{"formula": "La3CuGeSe7", "sg": "P63", "case": "N on Se's site, site 6c at 0.1 0.58 0.26", "xc": "r2SCAN+rVV10 with HSE06 band edges", "unpaired electron count at charge +1": 0.00, "unpaired electron count at charge 0": 1, "unpaired electron count at charge -1": 0.00}
{"formula": "UAl3C3", "sg": "P63/mmc, #194", "xc": "r2SCAN", "largest sphere-integrated spin magnetic moment [Bohr magnetons]": 1.93, "mean spin-splitting energy over the uppermost 1 eV of the occupied bands [eV]": 0.002, "average spin splitting within 1 eV above the conduction band minimum [eV]": 0.002, "max. current spin polarization P_max [%]": 0.0, "energy of the lowest competing magnetic order relative to the lowest altermagnetic order [meV per magnetic atom]": 0.0}
{"formula": "K4SrU3O12", "sg": "Im-3m, #229", "case": "electrons in the conduction band", "xc": "r2SCAN with spin–orbit coupling", "remark": "The undoped crystal's own electrons and holes change the coefficient by 10 μV/K or more up to 10¹⁸ per cm³ at 900 K, and the second set's often at heavier doping and lower temperature too. Those values hang on the gap, and on giving electrons and holes the same relaxation time. r2SCAN usually makes a gap too narrow; The electrons are so heavy that they may hop rather than move in bands, which the calculation assumes", "Seebeck coefficient S at T = 300 K and doping concentration 1e+18 cm⁻³ [μV K⁻¹]": -767, "Seebeck coefficient S at T = 300 K and doping concentration 1e+19 cm⁻³ [μV K⁻¹]": -568, "Seebeck coefficient S at T = 300 K and doping concentration 1e+20 cm⁻³ [μV K⁻¹]": -370, "Seebeck coefficient S at T = 300 K and doping concentration 1e+21 cm⁻³ [μV K⁻¹]": -175}
{"formula": "Ir2AgZn3", "sg": "Cmmm, #65", "xc": "r2SCAN", "ε_2 at 3 eV excluding the intraband (Drude) term": 10, "ε_2 at 5 eV excluding the intraband (Drude) term": 7.0}
{"formula": "FeAt2", "sg": "Ibam, #72", "xc": "r2SCAN+rVV10", "electron density-of-states effective mass [m₀]": 6.0, "CB effective density of states at 300 K [cm⁻³]": 3.7e+20, "energy separation to the next conduction band of the same spin [eV]": 0.03, "valence-band hole effective mass [m₀]": 11, "hole density-of-states effective mass [m₀]": 12, "effective density of states in the valence band at 300 K [cm⁻³]": 1e+21}
{"formula": "Na3Ce2ScS6", "sg": "C2/m, #12", "xc": "r2SCAN", "fully spin-polarised energy range at the top of the valence band [eV]": 2.05, "width of the fully spin-polarized energy window above the CBM [eV]": 0.11}
{"formula": "ZrTi2Co", "sg": "P4/mmm, #123", "xc": "r2SCAN", "colour parameter L*": 80, "CIELAB a*": 1, "CIELAB yellow-blue coordinate b*": 1, "CIELAB chroma C*": 1}
{"formula": "Ba2ZrTiO6", "sg": "Fm-3m, #225", "case": "neutral barium vacancy (V_{Ba}), Ba-rich", "xc": "r2SCAN", "E_form [eV]": 9.5}
{"formula": "CeHf7O16", "sg": "C2, #5", "xc": "r2SCAN", "shear modulus of elasticity [GPa]": 69, "modulus of elasticity [GPa]": 181}
{"formula": "TaInS2", "sg": "P-6m2, #187", "case": "+2.4% [0001] uniaxial strain", "xc": "TPSS", "calculated energy gap [eV]": 0.0}
{"formula": "FeB-type HfSi", "sg": "Pnma", "xc": "r2SCAN", "remark": "without LO-TO splitting", "highest-frequency Γ mode without LO–TO splitting [cm-1]": 409}
{"formula": "Li2GeO3", "sg": "Cc", "experiment": "Li2GeO3 (Cmc21): optical gap = 6.0 eV", "xc": "r2SCAN+D3(BJ)", "calculated direct band gap [eV]": 4.224}